Q: What does a learned potential, quasi-harmonic to first order, at constant pressure, on a structure that the potential relaxed and DFT didn't give for KSi$_2$N$_3$ (Cmc2$_1$, No. 36)?
A: The heat capacity at constant pressure at 300 K by a learned potential is 93.0 J/(mol K).

Task: estimate the PBEsol result for BaMg$_2$As$_2$ (C2/m, No. 12).
Answer: mean linear thermal expansivity at room temperature 12.62 ×10⁻⁶ K⁻¹, mode-averaged Grüneisen parameter at room temperature 1.257, isobaric heat capacity at room temperature 119.20 J/(mol K) and entropy at 298.15 K 172.60 J/(mol K)

Task: estimate the a learned potential, harmonic, at constant volume, on a structure that the potential relaxed and DFT didn't result for NbP$_5$O$_{15}$ (P1, No. 1).
Answer: constant-volume heat capacity C$_V$ at 298 K (MLIP, harmonic approximation) 317 J/(mol K)

Task: estimate the r2SCAN, quasi-harmonic to first order, at constant pressure, with the electrons' part, if any result for Pt2AlTaO8 (Imm2).
Answer: r2SCAN-calculated heat capacity Cp at room temperature 214 J/(mol K)

Task: estimate the PET-OMAD-S (machine-learned potential) result for KLiSe (P4/nmm, No. 129).
Answer: lowest zone-center optical phonon frequency (negative if imaginary) 89.95 1/cm, mean linear thermal expansivity at room temperature 29.79 ×10⁻⁶ K⁻¹, α$_{⊥c}$(300 K) 25.10 ×10⁻⁶ K⁻¹, linear thermal expansion coefficient parallel to the c axis at room temperature 39.16 ×10⁻⁶ K⁻¹, mode-averaged Grüneisen parameter at room temperature 1.351 and isobaric heat capacity at room temperature 72.03 J/(mol K)

Task: estimate the PBEsol, quasi-harmonic to first order, at constant pressure, with the electrons' part, if any result for DyThN2 (R-3m).
Answer: molar heat capacity C$_p$ at room temperature using the PBEsol functional 89.2 J/(mol K)

Task: estimate the PBEsol result for body-centered tetragonal In (at 2 GPa).
Answer: mean linear thermal expansivity at room temperature 22.54 ×10⁻⁶ K⁻¹, mode-averaged Grüneisen parameter at room temperature 2.192, isobaric heat capacity at room temperature 26.07 J/(mol K) and entropy at 298.15 K 54.97 J/(mol K)
In experiments on In (I4/mmm) at ambient pressure, the linear thermal expansion coefficient is 31.4 10⁻⁶/K (298 K) and the Grüneisen parameter is 2.48 (295 K, thermodynamic). In experiments on In (tetragonal, I4/mmm) at ambient pressure, the heat capacity is 6.39 cal/(mol K) (293 K) and the standard entropy is 58 J/(mol K).

Q: What does PET-OMat, quasi-harmonic to first order, at constant pressure (on a structure that the potential relaxed and DFT didn't) give for TbPO4 (Cmcm)?
A: The heat capacity at constant pressure at 300 K by a learned potential is 103.8 J/(mol K).
In experiments on TbPO4 (I41/amd), the heat capacity is 105.3 J/(mol K) (298.15 K, fit to adiabatic calorimetry).

Task: estimate the PET-OMAD-S (machine-learned potential) result for LiNiH$_2$ (P4/mmm, No. 123) (remark: doubtful).
Answer: mean linear thermal expansivity at room temperature 12.65 ×10⁻⁶ K⁻¹, mode-averaged Grüneisen parameter at room temperature 1.407, isobaric heat capacity at room temperature 53.20 J/(mol K) and entropy at 298.15 K 42.80 J/(mol K)

Q: What does PBEsol give for B2 IrAl (Pm-3m)?
A: The mean linear thermal expansivity at room temperature is 7.837 ×10⁻⁶ K⁻¹, the mode-averaged Grüneisen parameter at room temperature is 2.101, the isobaric heat capacity at room temperature is 45.42 J/(mol K) and the entropy at 298.15 K is 54.80 J/(mol K).

Task: estimate the PBEsol, harmonic result for BaHg2Pb2 (I4/mmm) (element: Ba).
Answer: edge ratio ν$_{high}$/ν$_{low}$ of the lowest-frequency vibrational band gap calculated with PBEsol (1 if no gap opens) 1.27, zero-point vibrational energy calculated with PBEsol 11.7 meV per atom, PBEsol vibrational entropy S$_{vib}$ at 298 K 288.5 J/(mol K), Ba-projected mean phonon frequency from PBEsol 57 1/cm, average force constant of the Ba atoms from DFT-PBEsol 27 N/m and Ba RMS thermal displacement per Cartesian direction at 0 K from PBEsol 0.0481 Å

Q: What does PBEsol, harmonic give for Ni4H3 (I-42m) (element: H)?
A: The edge ratio ν$_{high}$/ν$_{low}$ of the lowest-frequency vibrational band gap calculated with PBEsol (1 if no gap opens) is 3.25, the zero-point vibrational energy calculated with PBEsol is 118.2 meV per atom, the PBEsol vibrational entropy S$_{vib}$ at 298 K is 137.2 J/(mol K), the harmonic C$_v$(298 K) from PBEsol is 100.8 J/(mol K), the H-projected mean phonon frequency from PBEsol is 1252 1/cm and the H RMS thermal displacement per Cartesian direction at 298 K from PBEsol is 0.151 Å.

Q: What does PET-MAD, harmonic (on a structure that the potential relaxed and DFT didn't) give for LaPt4Au (Cmmm) (element: La)?
A: The upper-to-lower edge frequency ratio of the lowest phonon band gap (machine-learning potential, 1 if no gap) is 1, the vibrational zero-point energy calculated with a machine learning force field is 18.9 meV per atom, the vibrational entropy at 298 K by a learned potential is 276.6 J/(mol K), the constant-volume heat capacity C$_V$ at 298 K (MLIP, harmonic approximation) is 145.8 J/(mol K), the average vibrational frequency of La from a machine-learning potential is 83 1/cm and the MLIP-predicted per-axis RMS thermal displacement of La atoms at 298 K is 0.106 Å.

Task: estimate the PBEsol result for ordered Ge$_{0.125}$Si$_{0.875}$ (R3m, No. 160).
Answer: entropy at 298.15 K 20.80 J/(mol K)

Task: estimate the PBEsol, harmonic, at constant volume result for L12 LuAl$_3$ (element: Al).
Answer: harmonic C$_v$(298 K) from PBEsol 90.8 J/(mol K)

Task: estimate the r2SCAN+rVV10, harmonic result for Ba$_2$SrI$_6$ (I4/mmm, No. 139).
Answer: upper-to-lower edge frequency ratio of the lowest phonon band gap (r2SCAN, 1 if no gap) 1, zero-point energy (ZPE) calculated with r2SCAN 12.9 meV per atom and DFT (r2SCAN) vibrational entropy at T = 298 K 487.8 J/(mol K)

Task: estimate the PET-OMAD-S (machine-learned potential) result for half-Heusler NbRuSb (F$\bar{4}$3m, No. 216).
Answer: lowest zone-center optical phonon frequency (negative if imaginary) 182.5 1/cm, mean linear thermal expansivity at room temperature 6.818 ×10⁻⁶ K⁻¹, mode-averaged Grüneisen parameter at room temperature 1.676, isobaric heat capacity at room temperature 71.04 J/(mol K) and entropy at 298.15 K 95.31 J/(mol K)

Task: estimate the PBEsol result for KLuS$_2$ (R$\bar{3}$m, No. 166).
Answer: lowest zone-center optical phonon frequency (negative if imaginary) 99.81 1/cm, mean linear thermal expansivity at room temperature 14.67 ×10⁻⁶ K⁻¹, α$_{⊥c}$(300 K) 11.96 ×10⁻⁶ K⁻¹, linear thermal expansion coefficient parallel to the c axis at room temperature 20.09 ×10⁻⁶ K⁻¹, mode-averaged Grüneisen parameter at room temperature 1.336 and isobaric heat capacity at room temperature 95.20 J/(mol K)

Task: estimate the PBEsol, harmonic result for half-Heusler TiIrSb (F$\bar{4}$3m, No. 216) (element: Sb).
Answer: edge ratio ν$_{high}$/ν$_{low}$ of the lowest-frequency vibrational band gap calculated with PBEsol (1 if no gap opens) 1.1, zero-point vibrational energy calculated with PBEsol 33.6 meV per atom, PBEsol vibrational entropy S$_{vib}$ at 298 K 94.5 J/(mol K), Sb-projected mean phonon frequency from PBEsol 165 1/cm, average force constant of the Sb atoms from DFT-PBEsol 216 N/m and Sb RMS thermal displacement per Cartesian direction at 0 K from PBEsol 0.0314 Å

Task: estimate the PBEsol result for hexagonal La$_2$O$_2$S (P$\bar{3}$m1, No. 164) (at 16 GPa).
Answer: lowest zone-center optical phonon frequency (negative if imaginary) 123.5 1/cm, mean linear thermal expansivity at room temperature 4.516 ×10⁻⁶ K⁻¹, mode-averaged Grüneisen parameter at room temperature 1.149, isobaric heat capacity at room temperature 106.10 J/(mol K) and entropy at 298.15 K 115.35 J/(mol K)
Experiment gives La2O2S (hexagonal, P-3m1) at ambient pressure a linear thermal expansion coefficient of 3 10⁻⁶/K (single crystal, in the basal plane).

Task: estimate the PBEsol+DMFT at 600 K with a fixed double counting, paramagnetic result for CoTe$_2$ (P$\bar{3}$m1, No. 164) (double counting: fixed, kelvin: 600).
Answer: gap in the paramagnetic DMFT spectral function 0.0 eV, DMFT mass enhancement 1.2, DMFT electronic specific heat coefficient per formula unit 3.8 mJ/(mol K²), max. long-lived local moment m$_z$ (DMFT, PM phase) 0.1 Bohr magnetons and largest DMFT instantaneous on-site magnetic moment (z component) 1.32 Bohr magnetons
Measurements on CoTe2 (Pnnm) find a band gap of 0 eV (a metal, no gap) and a Sommerfeld coefficient of 12.45 mJ/(mol K²) (below 7 K, from the heat capacity, on a single crystal).

Q: What does PET-OMAD, quasi-harmonic to first order, at constant pressure (on a structure that the potential relaxed and DFT didn't) give for RbCuS (P63/mmc)?
A: The heat capacity at constant pressure at 300 K by a learned potential is 73.5 J/(mol K).

Task: estimate the PBEsol, quasi-harmonic to first order, at constant pressure result for PaOs$_2$ (I$\bar{4}$2d, No. 122).
Answer: molar heat capacity C$_p$ at room temperature using the PBEsol functional 76.5 J/(mol K)

Task: estimate the PBEsol, harmonic result for BaGaSi (P-6m2) (at: A).
Answer: edge ratio ν$_{high}$/ν$_{low}$ of the lowest-frequency vibrational band gap calculated with PBEsol (1 if no gap opens) 1.48, zero-point vibrational energy calculated with PBEsol 28.1 meV per atom, PBEsol vibrational entropy S$_{vib}$ at 298 K 117.6 J/(mol K) and PBEsol frequency of the softest phonon mode at A (negative when imaginary) 23 1/cm